Measured properties

KTaO3 (perovskite, Pm-3m, Z = 1) by measurement -> cell volume V 63 Å³
TaS3 (C2/m, Z = 12, 293 K, diffraction) by measurement -> cell volume V 934 Å³
GdFe5 (hexagonal, P6/mmm, Z = 1) by measurement -> cell volume V 86 Å³
Ba5Ru2Cl2O9 (Pnma, Z = 4, diffraction) by measurement -> cell volume V 1290 Å³
K5CeNi2N12O24 (Pn-3, 88 atoms per cell, diffraction) by measurement -> cell volume V 1180 Å³
AgMnF3 (cubic perovskite, Pm-3m, Z = 1) by measurement -> cell volume V 65 Å³
Nd2Sb (I4/mmm, 12 atoms per cell, 298 K, diffraction) by measurement -> cell volume V 358 Å³
RhNiAs (zaccariniite, Cu2Sb type, P4/nmm, Z = 2) by measurement -> cell volume V 78 Å³
DyFe6Sn6 (Cmmm, Z = 10, diffraction) by measurement -> cell volume V 2220 Å³
U (γ, A2 (bcc), Im-3m, 2 atoms per cell, phase stable above 776 C) by measurement -> cell volume V 44 Å³
Fe3C (Pnma, Z = 4, 140 K, diffraction) by measurement -> cell volume V 155 Å³
YbSbPd (F-43m, 12 atoms per cell, diffraction) by measurement -> cell volume V 271 Å³
Ni2Ta9S6 (P-62m, 17 atoms per cell) by measurement -> cell volume V 300 Å³
Cu4P4H4NClO12F4 (P4/nmm, 60 atoms per cell, 120 K, diffraction) by measurement -> cell volume V 716 Å³
CrH (P63/mmc, 4 atoms per cell, powder, 8 K, neutron diffraction) by measurement -> cell volume V 28 Å³
Al2Cu (tetragonal, I4/mcm, 12 atoms per cell) by measurement -> cell volume V 178 Å³